DFT results

Within PBEsol, rhombohedral Ge1 N2 Zn1 (R-3m) is found to have a lowest optical phonon at the zone centre (negative if imaginary) of 92.68 cm⁻¹. monoclinic Mn1 Se1 Te1 (P21/c) was studied in PET-OMat-S (machine-learned potential), where its lowest optical phonon at the zone centre (negative if imaginary) equals -213.3 cm⁻¹. Within SevenNet-0 (machine-learned potential), rhombohedral Al1 O3 Sc1 (R3c) (ε_biax = +3% in the (0001) plane) is found to have a lowest optical phonon at the zone centre (negative if imaginary) of 213.8 cm⁻¹. cubic perovskite KMgCl3 was studied in SCAN, where its lowest optical phonon at the zone centre (negative if imaginary) equals 48.26 cm⁻¹. trigonal Al1 N2 Ta1 (P3m1) was studied in PBEsol, where its lowest optical phonon at the zone centre (negative if imaginary) equals 151.2 cm⁻¹. Within PBE+D3(BJ), orthorhombic Ge1 Sn1 (Pmma) is found to have a lowest optical phonon at the zone centre (negative if imaginary) of 44.55 cm⁻¹. Within PBE, orthorhombic Mo1 W1 (Cmmm) (uniaxial strain ∥ [001]: +1.6%, transverse dimensions constant) is found to have a lowest optical phonon at the zone centre (negative if imaginary) of 130.4 cm⁻¹. Within LDA, InGaAs2 (P3m1) is found to have a lowest optical phonon at the zone centre (negative if imaginary) of 43.51 cm⁻¹. Within r2SCAN, trigonal C1 Hf1 N1 Nb1 (P3m1) is found to have a lowest optical phonon at the zone centre (negative if imaginary) of 164.0 cm⁻¹, a resistivity from phonons at 300 K (in the basal plane) of 32.66 μΩ cm, a resistivity from phonons at 300 K (along c) of 18.23 μΩ cm, an electron-phonon coupling constant λ of 0.290 and an electrons' mean free path at 300 K of 15.05 nm. Within SevenNet-l3i5 (machine-learned potential), tetragonal C1 N2 Nb1 Zr2 (I4mm) is found to have a lowest optical phonon at the zone centre (negative if imaginary) of 119.5 cm⁻¹. Measurements on CaF2 (Fm-3m) find an electronic permittivity of 2.06, a thermal conductivity of 9.7 W/(m K) and a refractive index of 1.434 (fluorite, visible light). Measurements on CaF2 (Fm-3m) find a size of the birefringence of 0.0025 (evaporated film, from columnar microstructure, optic axis normal to film). fluorite CaF2 was studied in PBEsol, where its lowest optical phonon at the zone centre (negative if imaginary) equals 254.0 cm⁻¹, its mean electronic relative permittivity equals 2.313, its mean lattice thermal conductivity at 300 K equals 9.511 W/(m K), its mean lattice thermal conductivity at 300 K with a single isotope of each element equals 9.557 W/(m K), its long-wavelength refractive index (mean over directions) equals 1.521 and its birefringence (extraordinary less ordinary index) equals 0.000. fluorite-type LaH2 (Fm-3m) (+1% biaxial strain in the (001) plane, other dimensions held) was studied in PBE, where its lowest optical phonon at the zone centre (negative if imaginary) equals 777.4 cm⁻¹. cubic In3 Lu1 (Pm-3m) was studied in PBEsol, where its lowest optical phonon at the zone centre (negative if imaginary) equals 89.23 cm⁻¹, its electron-phonon coupling constant λ equals 0.462 and its electrons' mean free path at 300 K equals 10.20 nm. Within r2SCAN, tetragonal C2 Hf1 Nb1 (P4/mmm) is found to have a lowest optical phonon at the zone centre (negative if imaginary) of 188.1 cm⁻¹. Within PBEsol, Al2PAs (P3m1) is found to have a lowest optical phonon at the zone centre (negative if imaginary) of 82.64 cm⁻¹, a mean lattice thermal conductivity at 300 K of 45.12 W/(m K), a lattice thermal conductivity across the c axis at 300 K of 49.95 W/(m K), a lattice thermal conductivity along the c axis at 300 K of 35.45 W/(m K) and a mean lattice thermal conductivity at 300 K with a single isotope of each element of 45.12 W/(m K). trigonal C1 N1 Nb1 V1 (P3m1) was studied in r2SCAN, where its lowest optical phonon at the zone centre (negative if imaginary) equals 204.4 cm⁻¹, its resistivity from phonons at 300 K (in the basal plane) equals 25.50 μΩ cm, its resistivity from phonons at 300 K (along c) equals 100.5 μΩ cm, its electron-phonon coupling constant λ equals 0.535 and its electrons' mean free path at 300 K equals 3.192 nm. As measured, RuAs2 (Pnnm) at ambient pressure has a thermal conductivity of 16 W/(m K) (polycrystal, 295 K, laser flash). anduoite (RuAs2) (external pressure of 4 GPa) was studied in PBEsol, where its lowest optical phonon at the zone centre (negative if imaginary) equals 130.6 cm⁻¹, its mean lattice thermal conductivity at 300 K equals 40.98 W/(m K) and its mean lattice thermal conductivity at 300 K with a single isotope of each element equals 43.64 W/(m K). Within SevenNet-0 (machine-learned potential), orthorhombic Co1 Fe2 Ni4 Pd1 (Pmmm) is found to have a lowest optical phonon at the zone centre (negative if imaginary) of 98.16 cm⁻¹. Within PBE, Ga3Al2P4As (Imm2) is found to have a lowest optical phonon at the zone centre (negative if imaginary) of 76.04 cm⁻¹, a mean electronic relative permittivity of 10.04 and a long-wavelength refractive index (mean over directions) of 3.168. Within PBEsol, layered hexagonal MgMoN2 (external pressure of 16 GPa) is found to have a lowest optical phonon at the zone centre (negative if imaginary) of 137.3 cm⁻¹, a mean lattice thermal conductivity at 300 K of 79.31 W/(m K), a lattice thermal conductivity across the c axis at 300 K of 96.98 W/(m K), a lattice thermal conductivity along the c axis at 300 K of 43.96 W/(m K) and a mean lattice thermal conductivity at 300 K with a single isotope of each element of 105.5 W/(m K). HfTi2CN2 (P-3m1) was studied in PBEsol, where its lowest optical phonon at the zone centre (negative if imaginary) equals 133.1 cm⁻¹, its resistivity from phonons at 300 K (in the basal plane) equals 14.36 μΩ cm, its resistivity from phonons at 300 K (along c) equals 22.11 μΩ cm, its electron-phonon coupling constant λ equals 0.532 and its electrons' mean free path at 300 K equals 6.073 nm. tetragonal Al2 Co1 Rh1 (P4/mmm) was studied in PBE, where its lowest optical phonon at the zone centre (negative if imaginary) equals 164.2 cm⁻¹. HfSiC2 (P-4m2) was studied in PBEsol, where its lowest optical phonon at the zone centre (negative if imaginary) equals 211.5 cm⁻¹. Within r2SCAN, trigonal Cd2 S1 Se1 (P3m1) is found to have a lowest optical phonon at the zone centre (negative if imaginary) of 37.78 cm⁻¹. tetragonal Cu1 Mo1 (P4/nmm) was studied in PBEsol, where its lowest optical phonon at the zone centre (negative if imaginary) equals 75.07 cm⁻¹. Within LDA, TiCuAl (I4mm) is found to have a lowest optical phonon at the zone centre (negative if imaginary) of 191.1 cm⁻¹. ScAlN2 (P-4m2) was studied in PBEsol, where its lowest optical phonon at the zone centre (negative if imaginary) equals 268.6 cm⁻¹, its mean lattice thermal conductivity at 300 K equals 83.24 W/(m K), its lattice thermal conductivity across the c axis at 300 K equals 95.79 W/(m K), its lattice thermal conductivity along the c axis at 300 K equals 58.13 W/(m K) and its mean lattice thermal conductivity at 300 K with a single isotope of each element equals 83.30 W/(m K). AuCu3-type YPt3 (ε_biax = -1% in the (001) plane) was studied in PET-OMAD-S (machine-learned potential), where its lowest optical phonon at the zone centre (negative if imaginary) equals 121.5 cm⁻¹. Within PBEsol, trigonal C2 Si1 Ti1 (P3m1) is found to have a lowest optical phonon at the zone centre (negative if imaginary) of 201.2 cm⁻¹. RuCoNiAl3 (P4mm) was studied in PBEsol, where its lowest optical phonon at the zone centre (negative if imaginary) equals 139.8 cm⁻¹, its resistivity from phonons at 300 K (in the basal plane) equals 9.609 μΩ cm, its resistivity from phonons at 300 K (along c) equals 10.93 μΩ cm, its electron-phonon coupling constant λ equals 0.146 and its electrons' mean free path at 300 K equals 21.21 nm. tetragonal Al4 Pt1 (I4/mmm) was studied in PET-OMAD-S (machine-learned potential), where its lowest optical phonon at the zone centre (negative if imaginary) equals 74.87 cm⁻¹. monoclinic Al1 Ga2 N1 P2 (Cm) was studied in PET-OMat-S+D3(BJ) (machine-learned potential), where its lowest optical phonon at the zone centre (negative if imaginary) equals 111.7 cm⁻¹, its mean lattice thermal conductivity at 300 K equals 29.66 W/(m K) and its mean lattice thermal conductivity at 300 K with a single isotope of each element equals 30.34 W/(m K).